Calculated properties

## TiHf2NbO8 (Cmm2), neutral Hf vacancy (site 1 of 2), 24-atom cell, from the pure elements
PET-OMat-S (machine-learned potential) results
formation energy: 10.11 eV

## Mg2RhPt3Si4 (magnesium rhodium platinum silicide) (P-4m2)
DFT-r2SCAN results
average volume of magnesium atoms by Bader partitioning: 6.3 Å3
average volume of rhodium atoms by Bader partitioning: 19.0 Å3
average volume of platinum atoms by Bader partitioning: 26.8 Å3
average volume of silicon atoms by Bader partitioning: 12.0 Å3

## InGaZnO4 (indium gallium zinc oxide) (R3m), applied [11-20]–[1-100] shear of +1.5%
DFT-r2SCAN results
remark: doubtful
harmonic mean of the directional hole effective masses: 1.250 mₑ

## AcFeIrO6 (actinium iron iridium oxide) (P312)
r²SCAN+U results
electron DOS mass mde: 1.9 mₑ
300 K effective density of conduction-band states NC: 6.6e+19 cm^-3
gap to the next-higher conduction band in the same spin channel: 0.42 eV
effective mass of a hole (m*h): 5.2 mₑ
hole DOS effective mass: 8.3 mₑ
effective valence band density of states (300 K): 6e+20 cm^-3

## B2 BrCs
r²SCAN+rVV10 results
theoretical energy band gap: 5.29 eV
observed: band gap 7.3 eV (CsCl type, mostly low-temperature values)

## Y3Pt2In3 (P-62m)
r²SCAN+rVV10 results
volume: 23.0 Å³/atom

## ordered Sn0.4Si0.4Ge0.2 (R3m), -0.8% [0001] uniaxial strain
DFT-HSE06 results
strain energy per atom: 0.707 meV per atom
uniaxial stress σ (positive in tension): -1.060 GPa

## ZrGaAl2 intermetallic (I4/mmm), (112) surface plane
DFT-r2SCAN results
work function φ: 3.79 eV

## NaTl5Cl6 (sodium thallium chloride) (C2/m)
r²SCAN+rVV10 results
energy above hull (E_hull): 39 meV per atom
cohesive energy: 3.06 eV per atom
volumetric mass density: 5.80 g/cm3
SOC-corrected formation energy: -1.257 eV per atom

## YScAuAg (F-43m)
DFT-PBEsol results
remark: without LO-TO splitting
highest phonon wavenumber at q = 0 (without LO–TO splitting): 184 cm^-1

## Mo2Pd3, (001) film, about 10 Å thick ({100} on the underlying cubic axes), with Pt for the outermost Pd
vdW-DF3-opt1 results
work function φ: 4.92 eV

## Ba2Mg5Zn12 intermetallic (R-3m)
DFT-r2SCAN results
optical dielectric constant (real part, 633 nm): -18
imaginary permittivity ε″ at 633 nm: 21

## B2Mg3MnO8 (C2/m)
r²SCAN+U results
energy above hull (E_hull): 0.0 meV per atom
volumetric mass density: 3.52 g/cm3

## bct In, Ni_In, 1 in every 32 substituted
DFT-PBEsol results
change in cell volume per atom: -1.560 %

## CoPd2Te6 (cobalt palladium telluride) (C2/m)
r²SCAN+rVV10 results
DOS at EF with SOC: 0.34 per eV per atom

## La4Ru2Zn (R-3m)
DFT-r2SCAN results
avg. Bader charge (La): 1.09 e
avg. Bader charge (Ru): -1.84 e
avg. Bader charge (Zn): -0.67 e

## Sc2TiRu3Si3 (Amm2)
PET-MAD-S 1.6 (machine-learned potential) results
softest optical mode frequency at q = 0 (negative if unstable): 147.9 cm^-1

## NiPt5 (Cmmm)
DFT-r2SCAN results
centroid of the Ni-projected phonon DOS: 168 cm^-1
centroid of the Pt-projected phonon DOS: 120 cm^-1

## Zr4In intermetallic (Imma)
DFT-r2SCAN results
elastic constant C11: 143 GPa
elastic constant C12: 55.5 GPa
elastic constant C13: 81.9 GPa
elastic constant C22: 171 GPa
elastic constant C23: 61.4 GPa
elastic constant C33: 149 GPa

## Ta4Nb2C5 (C2/m)
DFT-r2SCAN results
electric field gradient (EFG) Vzz at tantalum nuclei: 14.6 ×10²¹ V/m²
asymmetry parameter η of the Ta EFG tensor: 0.11
Ta quadrupolar coupling constant CQ (absolute value): 1120 MHz
position of the highest-frequency peak in the tantalum NQR spectrum: 240 MHz
electric field gradient (EFG) Vzz at niobium nuclei: 4.24 ×10²¹ V/m²
asymmetry parameter η of the Nb EFG tensor: 0.49

## MgZr6Al (P4/mmm)
DFT-PBEsol results
near-Fermi-level density of states (DOS, window half-width ≈ 0.2 eV): 0.839 states/eV per atom
Hill shear modulus: 51.90 GPa
VRH-averaged elastic modulus E: 131.8 GPa
elastic constant C11: 142.6 GPa
elastic constant C12: 71.19 GPa
elastic constant C13: 72.42 GPa

## Ge2MgNiO6 (C2/c), neutral Vac_Ni, Ni-rich
r²SCAN+U results
formation energy: 5.94 eV

## CNb2Sn MAX phase
DFT-r2SCAN results
rigidity modulus: 83.5 GPa
elastic modulus (E): 215 GPa
Poisson's coefficient ν: 0.29
volumetric mass density: 8.26 g/cm3
bulk modulus B: 170 GPa
universal anisotropic index: 0.24
observed: Young's modulus 216 GPa (211 MAX phase), density 8.4 g/cm³, bulk modulus 180 GPa (211 MAX phase, hexagonal, powder, 300 K, high-pressure synchrotron XRD in DAC)

## BiTeSe (C2/m)
r²SCAN+rVV10 results
elastic constant C11: 66.9 GPa
elastic constant C12: 7.3 GPa
elastic constant C13: 7.5 GPa
elastic constant C22: 64.1 GPa
elastic constant C23: 30.0 GPa
elastic constant C33: 54.8 GPa

## C16H18Cs2N4O12V2 (P-1)
DFT-HSE06 results
theoretical direct band gap: 2.64 eV
bandgap calculated with spin–orbit coupling (SOC): 2.46 eV

## RbK3Na2Br6 (rubidium potassium sodium bromide) (C2/m)
r²SCAN+rVV10 results
conduction-band effective mass at 15° from the normal to the (001) plane: 0.37 mₑ
effective electron mass m*e (⊥ to that direction): 0.38 mₑ

## Ni2TaSn intermetallic (P6_3/mmc)
DFT-r2SCAN results
mean imaginary dielectric constant ε₂ due to interband transitions at wavelengths of 800 to 2500 nm: 20

## ThRhP (thorium rhodium phosphide) (P6_3/mmc)
DFT-r2SCAN results
unscreened free-carrier plasma energy ħω_p: 2.58 eV
minimum unscreened plasma energy over polarizations: 1.84 eV
lowest volume plasmon energy Ep: 15.93 eV
fraction of incident sunlight absorbed by an opaque specimen: 53 %
luminous transmittance of a 10 nm thick film: 30 %
spectral extent of optical hyperbolicity: 0.14 eV

## CaMg2Zn2Ga2 intermetallic (R-3m)
DFT-r2SCAN results
volume: 20.0 Å³/atom

## Cs2NiAs2 (cesium nickel arsenide) (Cmcm)
DFT-r2SCAN results
volumetric mass density: 4.34 g/cm3
decomposition energy (negative if stable): 239 meV per atom
cohesive energy: 2.65 eV per atom
electronic DOS g(EF): 0.41 per eV per atom

## CuZn3InS5 (copper zinc indium sulfide) (P1), self-trapped hole (STH)
DFT-r2SCAN results
remark: no self-trapped carrier was found
polaron stabilization energy: 0.00 eV

## CsScSn2F8 (cesium scandium tin fluoride) (P-1)
DFT-r2SCAN results
energy above hull (E_hull): 46 meV per atom
cohesive energy: 4.64 eV per atom
volumetric mass density: 4.08 g/cm3
SOC-corrected formation energy: -3.109 eV per atom